DFT results

BaZn2GeGa [I4mm] / PBEsol / volume 21 Å³ per atom
Mo4AuGeC2 [P-6m2] / PBEsol / volume 13 Å³ per atom
Na4NpSe5 [I4/m] / r2SCAN+rVV10 / volume 25 Å³ per atom
alpha1-Cr2P2O7 [C2/c] / r2SCAN+U / volume 12 Å³ per atom; vs experiment: volume = 11.83 Å³/atom (140 K, diffraction)